| crystal | space group | system | theory | remark | result | observed |
|---|---|---|---|---|---|---|
| InGaZnO4 (indium gallium zinc oxide) | R3m, #160 | [0001] axis strained uniaxially by +2% | HSE06 | - | computed E_gap 2.9 eV | unstrained InGaZnO4 (R-3m): band gap 3.5 eV (single crystal) |
| V2CoRh3 | Cmmm, #65 | - | r2SCAN | - | magnetic moment at the V site 1.03 μ_B; magnetic moment at the Co site -1.73 μ_B | - |
| Ti4P3 | I-43d | neutral P-on-Ti antisite, 28-atom cell | vdW-DF-C09 | - | electronic density of states near the Fermi level (within about 0.4 eV) 0.612 states/eV per atom | - |
| PbSrTi2O6 | P4/mmm, #123 | - | HSE06 | - | computed direct band gap 3.398 eV | - |
| PtAu2 | P-3m1 | - | r2SCAN | - | closest Au–Au contact distance 2.85 angstrom; closest Pt–Pt contact distance 2.85 angstrom | - |
| Cu2(SO4)3 | R-3, #148 | - | r2SCAN | - | dE_g/dP 9.9 meV/GPa; computed derivative of the band gap with respect to ln V -0.57 eV; computed derivative of the smallest direct gap with respect to ln V -1.80 eV; logarithmic volume derivative of the magnetic moment 0.05; inverse volume compressibility 57.5 GPa | - |
| NdZnAsO | P4/nmm | - | HSE06 | - | volume 19 Å³/atom | - |
| C4H18B2P2 | P21/c, #14 | - | r²SCAN+rVV10 | - | Vzz at the B nucleus 1.16 ×10²¹ V/m²; η of the EFG at B 0.04; size of the B NMR quadrupolar coupling CQ 1.14 MHz; B NQR frequency ν_NQR (highest line) 0.570 MHz; Vzz at the P nucleus -8.10 ×10²¹ V/m²; η of the EFG at P 0.32 | - |
| Li8Nb2O9 | P-1 | N on O's site, site 2i at 0.1 0.38 0.66 | HSE06 | further charges may be stable | (+2/+3) triple donor level above the valence band 1.12 eV; (+2/+3) triple donor level below the conduction band 3.81 eV; (−1/+2) transition level above the valence band 1.98 eV; (−1/+2) transition level below the conduction band 2.96 eV | - |
| Fe2Pt3Co | C2/m, #12 | - | PBEsol | - | computed E_gap 0.0 eV | - |
| RbMoF6 | R-3, #148 | - | r²SCAN+rVV10 | - | formation energy from the elements -2.9 eV per atom | formation enthalpy -2099 kJ/mol (298 K, alkaline hypochlorite hydrolysis calorimetry) |
| Zr4PtIn2Ga | I4mm | - | PBEsol | - | electronic density of states near the Fermi level (within about 0.4 eV) 0.703 states/eV per atom; arithmetic mean of the Voigt and Reuss shear moduli 52.28 GPa; VRH-averaged elastic modulus E 136.5 GPa; ΔE relative to the I4/mmm configuration 0.538 meV atom⁻¹; Poisson's ratio from the Hill-averaged bulk and shear moduli 0.305; isotropic aggregate VP 4.528 km/s | - |